First-principles data

GeO2 in Fddd / hybrid DFT (HSE06) / volume: 10.3 Å3/atom; vs expt.: GeO2 (P42/mnm): volume 9.26 Å³/atom (diffraction)
Ir<sub>2</sub>Ba<sub>2</sub>LiKO<sub>9</sub> in P6<sub>3</sub>/mmc, No. 194 / DFT (r2SCAN) / volume: 14.2 Å3/atom
Cu<sub>2</sub>Ni<sub>2</sub>Co<sub>3</sub>Ru in P-1, No. 2 / SevenNet-l3i5 (machine-learned potential) / volume: 11.5 Å3/atom
Ni2Cu2Al3 in I4mm, -1.2% biaxial strain in the (001) plane / DFT (PBEsol) / volume: 12.0 Å3/atom
Ca4NiS6 in R-3c / PET-OMAD-S (machine-learned potential) / volume: 20.1 Å3/atom
CaCdOS in P63mc, +1% uniaxial strain along [0001] / DFT-LDA / volume: 18.5 Å3/atom
Li<sub>7</sub>NaO<sub>4</sub> in Imm2, No. 44 / MACE-MPA-0+D3(BJ) (machine-learned potential) / volume: 10.0 Å3/atom
Ir<sub>3</sub>Fe in P6<sub>3</sub>/mmc, No. 194 / DFT (r2SCAN) / volume: 13.8 Å3/atom
MoLa<sub>2</sub>O<sub>5</sub> in I4/m, No. 87 / r2SCAN+U / volume: 15.2 Å3/atom
LaTa<sub>7</sub>O<sub>19</sub> (lanthanum heptatantalate) in P-6c2, No. 188 / r2SCANh / volume: 12.4 Å3/atom
Al<sub>2</sub>S<sub>2</sub>ClBr in Cm, No. 8, ε<sub>biax</sub> = +1.2% in the (010) plane / rVV10 / volume: 25.5 Å3/atom
Y<sub>2</sub>O<sub>3</sub> (yttrium oxide) in Pbcn, No. 60 / DFT (PBEsol) / volume: 13.8 Å3/atom; vs expt.: Y2O3 (Ia-3): volume 14.87 Å³/atom (diffraction)
Mg4TeSe3 in Pm-3m, -1% biaxial strain in the (111) plane / DFT (r2SCAN) / volume: 21.7 Å3/atom
antiperovskite La3InN in Pm-3m / TM / volume: 26.5 Å3/atom; vs expt.: volume 26.96 Å³/atom (diffraction)
SnRbBrF<sub>2</sub> in P2<sub>1</sub>/m, No. 11 / r2SCAN+rVV10 / volume: 26.0 Å3/atom
SrFeRhAs2 in F222, I-4m2 order / DFT (r2SCAN) / volume: 19.1 Å3/atom
SrO<sub>2</sub> (strontium peroxide) in Cmcm, No. 63 / hybrid DFT (HSE06) / volume: 17.4 Å3/atom; vs expt.: SrO2 (I4/mmm): volume 13.76 Å³/atom (diffraction)
AlGaRb<sub>2</sub>O<sub>4</sub> in I-4, No. 82 / DFT (PBEsol) / volume: 15.8 Å3/atom
ScAuSrTe<sub>3</sub> in Pnma, No. 62 / r2SCAN+rVV10 / volume: 28.6 Å3/atom
Ni<sub>5</sub>Ca<sub>2</sub>Si<sub>4</sub> in Fmmm, No. 69 / DFT (r2SCAN) / volume: 14.9 Å3/atom
CdCu<sub>2</sub>GeTe<sub>4</sub> in I-4, No. 82, ε<sub>biax</sub> = -4.5% in the (001) plane / DFT (PBEsol) / volume: 27.1 Å3/atom
HgCuW<sub>4</sub>Ta<sub>4</sub> in C2/m, No. 12 / DFT (r2SCAN) / volume: 16.9 Å3/atom
GaCo<sub>2</sub>Sc<sub>2</sub> in Immm, No. 71 / DFT (r2SCAN) / volume: 15.7 Å3/atom
Al<sub>3</sub>Cu<sub>2</sub>Ni in Cmmm, No. 65 / DFT (r2SCAN) / volume: 12.5 Å3/atom